Calculated properties

- ScRh₂PtB in P4/mmm: DFT-PBEsol (remark: without LO-TO splitting) highest optical phonon frequency at Γ 636 cm-1
- Ge₃SiO in P3, (011̄1) slab: DFT (r2SCAN) surface energy per unit area 1.1 J/m²
- chalcopyrite GaAlN₂, electron transport: r2SCAN+SOC max. power factor/τ (Seebeck magnitude ≥ 100 μV/K, T = 600 K) 5.8 ×10¹⁰ W/(m K² s), max. power factor/τ (Seebeck magnitude ≥ 100 μV/K, T = 900 K) 16 ×10¹⁰ W/(m K² s)
- Pt₂Cu₂P in Ccc2: DFT (r2SCAN) average volume per atom 14 A^3/atom
- YZr₃N₄ in Pm3̄m: linear response in r2SCAN λ 0.70
- C₈H₁₈BrLiN₂O₄ in Fdd2: r2SCAN+SOC spin-splitting energy ΔE (VB) 13 meV, spin-splitting energy ΔE (CB) 1 meV
- Cu2ZnSnSe4 in I-42m, -1.6% uniaxial strain along [110]: DFT (r2SCAN) calculated energy band gap 0.0 eV; vs measured: unstrained Cu2ZnSnSe4 (kesterite, I-4): band gap 1.05 eV (300 K, direct)
- CaAl2Si2-type BaCd₂As₂ in P3̄m1, at 0.5 GPa: DFT (r2SCAN) lowest zone-center optical phonon frequency (negative if imaginary) 57.77 cm-1, average κL at 300 K 3.772 W/(m·K), in-plane (⊥ c) lattice thermal conductivity at 300 K 4.091 W/(m·K), c-axis κ_lat at 300 K 3.133 W/(m·K), isotopically pure lattice thermal conductivity κ_pure at 300 K, averaged over x, y and z 3.810 W/(m·K); vs measured: BaCd2As2 (P-3m1) at ambient pressure: thermal conductivity 2.83 W/(m K) (polycrystal, 295 K, laser flash), thermal conductivity 2.8 W/(m K) (polycrystal, 300 K, less the electrons' part)
- Ba₂In₆Ge₃ in P6̄2m: DFT (r2SCAN) mean interband ε″ (800–2500 nm) 40
- Ta₃V(PO₄)₆ in P1: r2SCAN+U magnetization 0.049 T
- SrYAgCl₆ in P3̄1c: r2SCAN+rVV10 mn* parallel to the (001) plane 2.5 mₑ, electron effective mass along c 6.4 mₑ
- ScNiSn2 in Cmcm: DFT (r2SCAN) unscreened plasma energy of the conduction electrons 3.79 eV, lowest principal unscreened plasma frequency 3.36 eV, lowest plasmon energy 14.18 eV, opaque-surface solar absorptance α_sol 45 %, VLT (10 nm film) 21 %, hyperbolic window width 0.00 eV